Computed values

At the r2SCAN+rVV10 level, Am1 Br3 K1 (space group Cmcm, #63) shows a magnetic moment of 1.40 μB/atom. At the r2SCAN shifted to the HSE06 gap level, HfP2O7 (hafnium diphosphate) (space group P2_1/c, #14) shows a refractive index at 589 nm (along b) of 1.61, a refractive index at 589 nm (perpendicular to the ab plane) of 1.61 and a refractive index at 589 nm (along a) of 1.63. According to DFT (r2SCAN), Co1 La1 Y1 (space group Immm, #71) (+1.6% [100] uniaxial strain, lateral dimensions fixed) has a density of states within about 0.2 eV of the Fermi level of 0.870 states/eV per atom, an energy relative to the unstrained cell of 2.021 meV/atom and a uniaxial stress, positive in tension of 1.354 GPa. At the DFT (r2SCAN) level, Ga1 N1 Y3 (space group Pm-3m, #221) shows a magnetic moment of 0.00 μB/atom. According to r2SCAN shifted to the HSE06 gap, Ag1 Na1 Se1 (space group P4/nmm, #129) has a theoretical onset above band gap of 0.03 eV, an onset of direct absorption at 10 per μm of 2.53 eV, a direct absorption at 589 nm of 6.8 per μm and an efficiency of an ideal solar cell 0.5 μm thick by direct absorption of 29.2 %. According to DFT (r2SCAN), Cu3 Ni1 Si4 Zr2 (space group P-4m2, #115) has a colour CIELAB (L*) of 77, a colour CIELAB (a*) of 1, a colour CIELAB (b*) of 2 and a colour CIELAB (C*) of 2. At the r2SCAN+D3 level, C15 RbBi2 shows a longitudinal speed of sound of 2.50 km/s, a transverse speed of sound of 1.19 km/s and a Debye temperature of 120 K. Experiment gives it a Debye temperature of 127 K (single crystal, calorimetric, low-temperature specific heat). According to r2SCAN+U, CoIn2O4 (space group Fd-3m) (at 300 K) has a frequency below which heat is carried (50%) of 48 cm-1 and a frequency below which heat is carried (90%) of 130 cm-1. According to r2SCAN+U, O8 V5 (space group Pbca, #61) has a magnetic moment of 0.69 μB/atom. At the DFT (r2SCAN) level, PbGaO(BO3) (space group Pnma) shows a rms displacement at 298 K (B, a) of 0.085 Å, a rms displacement at 298 K (B, b) of 0.069 Å, a rms displacement at 298 K (B, c) of 0.080 Å, a rms displacement at 298 K (O, a) of 0.102 Å, a rms displacement at 298 K (O, b) of 0.071 Å and a rms displacement at 298 K (O, c) of 0.088 Å. At the r2SCAN+rVV10 level, ErCl3 (erbium(III) chloride) (space group C2/m, #12) shows a shear modulus of 7.0 GPa, a Young's modulus of 17.9 GPa, a Poisson ratio of 0.28, a density of 3.92 g/cm³, a hydrostatic bulk modulus of 12.6 GPa and a universal anisotropy index of 0.93. In the lab, ErCl3 (C2/m) shows a density of 3.77 g/cm³ (monoclinic, 298 K, X-ray density). According to DFT (r2SCAN), ordered Mg0.5Zn0.5O (space group Pna2_1, #33) has a highest polar longitudinal frequency of 670 cm-1. According to r2SCAN+rVV10 with HSE06 band edges, Te-site I in cinnabar-type mercuric telluride (optimal growth conditions for forming the defect) (remark: further charges may be stable) has a formation energy with Fermi level in mid gap of 0.65 eV. At the DFT (LDA) level, Bi3 P1 Si2 Zn2 (space group P1, #1) shows a theoretical band gap of 0.00 eV. At the DFT-PBEsol level, Al5 Co1 Rh2 W2 (space group P-1, #2) (C2/m configuration) shows a theoretical band gap of 0.00 eV. At the DFT (r2SCAN) level, Ge1 Pd3 Sc4 (space group R-3m, #166) shows a mean Bader basin volume (Sc) of 11.1 Å³, a mean Bader basin volume (Pd) of 25.0 Å³ and a mean Bader basin volume (Ge) of 25.5 Å³.